tetragonal CdMgTe2 in P-4m2 / PET-MAD-S 1.6 (machine-learned potential) / volume: 34.4 Å³/atom
antifluorite Li2Se in Fm-3m, -1.6% uniaxial strain along [001] / r²SCAN / volume: 17.7 Å³/atom; vs measured: unstrained Li2Se (Fm-3m): volume 18.05 Å³/atom (diffraction)
Mn2CoP2 in P42/nmc / r²SCAN / volume: 13.5 Å³/atom
HgTe in F-43m / GGA-PBEsol / volume: 34.6 Å³/atom; vs measured: volume 34.01 Å³/atom (diffraction)
monoclinic C2N4S2 in C2/m / r²SCAN+D4 / volume: 15.8 Å³/atom
tetragonal Zr3Hf2O10 in I4/mmm / PET-OMAD-S (machine-learned potential) / volume: 10.7 Å³/atom
delafossite RhCuO2 in R-3m / vdW-DF-cx / volume: 11.7 Å³/atom; vs measured: volume 11.71 Å³/atom (diffraction)
rock-salt LaS, -1% biaxial strain in the (001) plane / PET-OMAD-S (machine-learned potential) / volume: 24.3 Å³/atom; vs measured: unstrained LaS (Fm-3m): volume 25.08 Å³/atom (diffraction)
orthorhombic MnBr2 in Pnnm / r²SCAN+rVV10 / volume: 25.7 Å³/atom
B2 ZnAu in Pm-3m / GGA-PBEsol / volume: 15.3 Å³/atom; vs measured: volume 15.48 Å³/atom (diffraction)
tetragonal GaCuSi2As4 in I-4 / r²SCAN+rVV10 / volume: 20.8 Å³/atom
Pd9In in P4/mmm / GGA-PBE / volume: 15.8 Å³/atom
tetragonal GeSi3 in P-4m2, +3.6% biaxial strain in the (110) plane / GGA-PBEsol / volume: 21.5 Å³/atom
rhombohedral Ni9Ti2Hf in R3m / r²SCAN / volume: 11.8 Å³/atom
Ba3Ti3O6(BO3)2 in Pmn21, no spin / r²SCAN / volume: 12.9 Å³/atom; vs measured: Ba3Ti3O6(BO3)2 (P-62m): volume 13.03 Å³/atom (diffraction)
orthorhombic HfCuKSe3 in Cmcm / GGA-PBE / volume: 24.7 Å³/atom
orthorhombic CsSb2I5Cl2 in Fmm2 / r²SCAN+rVV10 / volume: 41.1 Å³/atom
hcp Ag, started as hcp / GGA-PBE / volume: 17.9 Å³/atom; vs measured: volume 17.81 Å³/atom (diffraction)
CaAu2 in Fddd, no spin / r²SCAN / volume: 21.5 Å³/atom; vs measured: CaAu2 (Imma): volume 21.88 Å³/atom (diffraction)
tetragonal GaCd5Pd2 in I4/mcm / r²SCAN / volume: 18.8 Å³/atom
monoclinic WCS in C2/m / PET-MAD-S 1.6 (machine-learned potential) / volume: 11.7 Å³/atom
trigonal SnGaSrH in P3m1 / r²SCAN / volume: 22.1 Å³/atom; vs measured: volume 22.59 Å³/atom (diffraction)
rock-salt ZrC in Fm-3m / GGA-PBE / volume: 13.0 Å³/atom; vs measured: volume 12.98 Å³/atom (298 K, diffraction)
cubic ZrSc in Fd-3m / r²SCAN+rVV10 / volume: 23.5 Å³/atom
orthorhombic Sm3B2N4 in Immm / GGA-PBE / volume: 12.9 Å³/atom
orthorhombic Ca2Si / GGA-PBEsol / volume: 26.6 Å³/atom
hexagonal Ga2Ta in P6/mmm / GGA-PBE / volume: 16.3 Å³/atom
rhombohedral TiPdCa2O6 in R3 / r²SCAN / volume: 12.3 Å³/atom
monoclinic MgCl2·2H2O in C2/m / rev-vdW-DF2 / volume: 12.5 Å³/atom; vs measured: volume 12.65 Å³/atom (298 K, diffraction)
In4Sn in R-3m / r²SCAN / volume: 26.8 Å³/atom
orthorhombic TiLaLiO4 in Ama2 / r²SCAN / volume: 13.2 Å³/atom; vs measured: TiLaLiO4 (P4/nmm): volume 12.28 Å³/atom (diffraction)
tetragonal RaB2C2 in P4/mbm / r²SCAN / volume: 14.0 Å³/atom